Values from experiment

Experiment gives AgPdI3O9 (P-1, Z = 2, 173 K, diffraction) a unit-cell volume of 437 Å³. Experiments find that BaMg2Au (Cmcm, Z = 4, single crystal, single-crystal X-ray diffraction) has a unit-cell volume of 447 Å³. Experiment gives Na6Au2O6 (P42/mnm, 28 atoms per cell, single crystal, X-ray diffraction) a unit-cell volume of 404 Å³. Experiments find that CsNbS2O9 (Pnma, 52 atoms per cell, diffraction) has a unit-cell volume of 800 Å³. Experiments find that CoP3 (skutterudite, Im-3, Z = 8) has a unit-cell volume of 457 Å³. Experiments find that Nd2Sn2O7 (Fd-3m, Z = 8, polycrystal, X-ray diffraction) has a unit-cell volume of 1180 Å³. Experiment gives In2Te3 (α, ordered zincblende superstructure, F-43m, 180 atoms per cell) a unit-cell volume of 6330 Å³. Experiments find that Fe2SiSe4 (olivine-type orthorhombic, Pnma, 28 atoms per cell, Pnma setting, powder XRD) has a unit-cell volume of 602 Å³. Experiments find that H12C4S2O3 (Pnma, Z = 4, 120 K, diffraction) has a unit-cell volume of 784 Å³. Experiment gives GaCuSe2 (I-42d, 16 atoms per cell, 293 K, diffraction) a unit-cell volume of 348 Å³. Experiment gives EuOF (rhombohedral, R-3m, hexagonal axes, 18 atoms per cell) a unit-cell volume of 253 Å³. Experiments find that Fe17Lu2 (Th2Ni17 type, P63/mmc, 38 atoms per cell) has a unit-cell volume of 501 Å³. Experiments find that K3LuSi3O9 (Pmn21, 64 atoms per cell, diffraction) has a unit-cell volume of 1060 Å³. Experiments find that Ce3Al (P21/m, Z = 4, diffraction) has a unit-cell volume of 455 Å³. Experiment gives ErCdCu4 (F-43m, 24 atoms per cell, diffraction) a unit-cell volume of 370 Å³. Experiments find that Cs2CoF6 (K2PtCl6 type, Fm-3m, Z = 4) has a unit-cell volume of 707 Å³. Experiments find that NaLaMgWO6 (C2/m, 40 atoms per cell, diffraction) has a unit-cell volume of 482 Å³. Experiment gives La2Pd2O5 (P42/m, Z = 2, powder) a unit-cell volume of 251 Å³. Experiments find that Hf9Mo4B (hexagonal, P63/mmc, 28 atoms per cell) has a unit-cell volume of 541 Å³. Experiments find that LaB4Ir4 (P42/n, Z = 2, diffraction) has a unit-cell volume of 234 Å³. Experiments find that LuH18C3S3O18F9 (P63/m, 104 atoms per cell, diffraction) has a unit-cell volume of 1180 Å³. Experiments find that Y8CoIn3 (P63mc, Z = 2, X-ray powder diffraction) has a unit-cell volume of 652 Å³. Experiments find that La2NiO4 (Pban, 28 atoms per cell, diffraction) has a unit-cell volume of 380 Å³. Experiments find that VCoSb (F-43m, 12 atoms per cell) has a unit-cell volume of 195 Å³.